Simulation summary

Compound; Symmetry; Case; Functional; Remark; Result; experiment
silver mercury chloride (Ag2HgCl4); I-4, No. 82; -; r2SCAN+rVV10; -; cell volume per atom 23.9 Å³ per atom; -
sodium thallium gallium selenide (Na2TlGaSe4); I-42m, No. 121; -; HSE06; -; theoretical E_gap 1.99 eV; -
anhydrous magnesium perchlorate; P2_1/c, No. 14; -; r2SCAN; -; "hydrostatic pressure coefficient of the energy gap 99.1 meV/GPa; theoretical derivative of the band gap with respect to ln V -3.20 eV; theoretical direct band gap deformation potential ∂E_g,dir/∂ln V -3.70 eV; hydrostatic bulk modulus 32.3 GPa"; -
sodium thallium bromide (Na2Tl3Br5); C2/m, No. 12; -; HSE06; -; theoretical E_gap 3.17 eV; -
C10H8N2O8; P2_1/c, No. 14; -; r2SCAN+rVV10 shifted to the HSE06 gap; -; "RI (long-wavelength limit) 1.84; electronic contribution to the dielectric constant 3.40; refractive index n (λ = 589 nm) 1.92; long-wavelength birefringence 0.513; 589 nm birefringence 0.602; Abbe number (ν_d) 14"; -
Fe-Zn compound Fe8Zn; I4/mmm, No. 139; -; r2SCAN; -; "spontaneous magnetization 2.29 T; spin polarization P at the Fermi energy -50 %"; -
barium platinum boride (BaPt6B2); P6/mmm, No. 191; -; r2SCAN; -; "occupation n_5p per Ba atom 6.0; mean energy of the filled barium 5p states measured from the Fermi level -12.52 eV; occupation n_5d per Pt atom 9.0; mean energy of the filled platinum 5d states measured from the Fermi level -3.27 eV; occupation n_2p per B atom 2.5; mean energy of the filled boron 2p states measured from the Fermi level -5.16 eV"; -
nickel cobalt silicide (NiCo2Si2); Pmma, No. 51; -; MACE-MPA-0 (machine-learned potential); -; E_form -0.45 eV atom⁻¹; -
Ta-Ru-Co-Pt compound TaRuCoPt; Pmmm, No. 47; rhodium incorporated on the cobalt sublattice (RhCo), on 1 of 8 sublattice sites; MVS; -; DOS within ~0.4 eV of E_F 0.772 states/eV per atom; -
Sb3AsSe6; P21/m; Bi substituting for As, 1 in 4; r2SCAN+D3(BJ); -; "unit cell dimension a 11.84 angstrom; lattice parameter b 3.947 angstrom; c 12.46 angstrom; mean dopant-site bond length (CN = 3) 2.830 angstrom; per-atom volume change ΔV/V_0 0.581 %"; -
Ag3Au3Zn10; P-62m; -; r2SCAN; -; DOS at the Fermi level (SOC included) 0.19 per eV per atom; -
Nb-V-Rh-In compound NbVRh2In; I4mm, No. 107; -; LAK; -; theoretical E_gap 0.00 eV; -
calcium titanium lead oxide (CaTiPb2O6); P4mm, No. 99; -; r2SCAN; -; harmonic average of the effective mass of holes over crystal directions 0.748 m_0; -
ThOTe; P4/nmm; temperature: 600, bands: hse06, doping: 20; Boltzmann transport at a constant relaxation time (r2SCAN's bands fitted to HSE06's, with spin-orbit coupling); -; "CRTA Seebeck coefficient α at an n-type carrier density of 10²⁰ cm⁻³ and 600 K -104 uV/K; transport effective mass of electrons for n = 10²⁰ cm⁻³ at 600 K 0.37 m_0; complexity factor N_v*K* at an electron doping level of 10²⁰ cm⁻³ and T = 600 K 1.1; n-type PF_max (600 K, τ = 10 fs) 8.4 μW/(cm K²); maximum n-type power factor along the best axis at 600 K (τ = 10 fs) 11.0 μW/(cm K²); n-type PF_best/PF_worst at 600 K and the optimal doping for the best axis 3.3"; -
magnesium vanadium fluoride (MgVF6); C2/m, No. 12; C2/m-ordered, unlike-pair fraction 56%; r2SCAN; -; cell volume per atom 13.1 Å³ per atom; -
ordered Mg0.25Hg0.75S; I-42m, No. 121; temperature: 900, bands: hse06, carriers: electrons, doping: 19; AMSET without the carriers' screening of phonons (r2SCAN's bands fitted to HSE06's, with spin-orbit coupling); -; "AMSET-calculated electron mobility μ_e at 900 K 44 cm² V⁻¹ s⁻¹; AMSET-calculated n-type mobility at 900 K along the axis with the second-highest mobility 43 cm² V⁻¹ s⁻¹; POP share of the total electron scattering rate at 900 K (pure crystal) 96 %; 1/τ_POP (electrons, pure crystal, 900 K) 216.4 per ps; AMSET carrier mobility at an n-type doping level of 10¹⁹ cm⁻³ and T = 900 K 39 cm² V⁻¹ s⁻¹; σ (AMSET, n_e = 10¹⁹ cm⁻³, T = 900 K) 63 S/cm"; -
Al15O48SiY16; P-1, No. 2; -; r2SCAN0; -; E_form -3.64 eV atom⁻¹; -
lanthanum bismuth sulfide (La3BiS6); R-3, No. 148; (21-31) facet; r2SCAN+rVV10; -; γ_surf 0.64 J m⁻²; -
Br2Cl2MgRb2; I4/mmm, No. 139; -; r2SCAN; -; E_form -2.15 eV atom⁻¹; -
C18H10Cl2O2S2; P-1, No. 2; at 3 GPa; GW (G0W0@HSE06); -; theoretical minimum direct band gap 2.883 eV; C18H10Cl2O2S2 (P-1) at ambient pressure: optical gap 2.08 eV (295 K, optical spectroscopy)
Sr5ZnGa4; P4/mmm; -; r2SCAN; -; "C_abs/V of a small sphere in water (400–700 nm) 31 μm²/μm³; C_abs/V of a small sphere in water (700–1350 nm) 6.0 μm²/μm³"; -
Cs2WOCl5; I4mm; -; r2SCAN+U+rVV10; -; separation of the two highest valence bands in the VBM spin channel 0.70 eV; -
strontium aluminum tantalum oxide (SrAlTaO5); C2/c, No. 15; -; r2SCAN; -; "shear elastic modulus 63.6 GPa; modulus of elasticity 164 GPa; Poisson coefficient 0.29; density ρ 5.87 g/cm³; hydrostatic bulk modulus 122 GPa; universal anisotropic index 2.3"; -
PdCuAu6; I4/mmm; -; EAM (force field); without LO-TO splitting; maximum zone-center phonon frequency (no LO-TO splitting) 164 cm⁻¹; -